CaTeO3 in P21/c by r²SCAN => average QTAIM charge of Ca 1.64 e, average QTAIM charge of Te 2.27 e, average QTAIM charge of O -1.30 e
Be3Na4O5 in C2/c by r²SCAN => atomic volume 11.2 Å3/atom
MoAl2O6 in P-31m by HSE06 => calculated minimum direct energy gap 3.37 eV
ScInB2O6 (10-14) in R-3 by r²SCAN => surface ionization energy 7.07 eV
Cu2GeS3 in Cm, ordered, space group Cm by MS0 => calculated energy band gap 0.00 eV [experiment: Cu2GeS3 (Cc): band gap = 1.65 eV (powder, 295 K, quantum-efficiency edge)]
Ba4RbSb3O in I4/mcm by r2SCAN+rVV10 => me* 0.95 m_e
ZnCo2O4 in Fd-3m by r2SCAN+U => average vibrational frequency of the zinc atoms 201 1/cm, average vibrational frequency of the cobalt atoms 360 1/cm, average vibrational frequency of the oxygen atoms 547 1/cm
InPdAu2 in I4/mmm by GGA-PBEsol => ρ 14.95 g/cm³, mean nearest-neighbour distance 2.801 angstrom, lattice parameter a 3.961 angstrom, lattice constant c 8.713 angstrom, mean distance between the palladium site and the 12 closest atoms 2.896 angstrom
CuGeAsTe in P2/m, (001) surface by the study of adsorption in HSE06+D4 (starting from r2SCAN+rVV10's structures) => adsorption energy E_ads of COOH calculated using HSE06 with the D4 dispersion correction -1.32 eV, adsorption energy E_ads of HCOO calculated using HSE06 with the D4 dispersion correction -0.69 eV, ΔEad(COOH) − ΔEad(HCOO) from D4-corrected HSE06 -0.63 eV
Au3Ca5 in I4/mcm by r²SCAN => electron population outside the atomic regions per formula unit 0.11
KNaReH9 in Pnma by r2SCAN shifted to the HSE06 gap => RI at 589 nm (along a) 1.79, refractive index for 589 nm light polarised parallel to the b-axis 1.78, nc(589 nm) 1.79
V2Se2BrCl in Pm by rVV10 => calculated energy band gap 0.35 eV
Al5InSrBa4 in P-6m2 by r²SCAN => Im ε_inter at ħω = 0.5 eV 37, Im ε_inter at ħω = 0.75 eV 33, Im ε_inter at ħω = 1 eV 32, Im ε_inter at ħω = 1.25 eV 22, Im ε_inter at ħω = 1.5 eV 15, Im ε_inter at ħω = 2 eV 16
SnIr3Ti3Li3Si2 in Imm2, +2.25% (100) biaxial strain by HSE06 => calculated Eg (direct) 1.800 eV, strain energy per atom 15.09 meV/atom, average in-plane normal stress (+ tensile, − compressive) 7.433 GPa
HfAgIn2 in P4/mmm by r²SCAN => calculated band gap with SOC 0.00 eV
In2MnCsBr5 in I4/mcm by r2SCAN+U+rVV10 => energy above the convex hull 42 meV/atom, ρ 4.57 g/cm³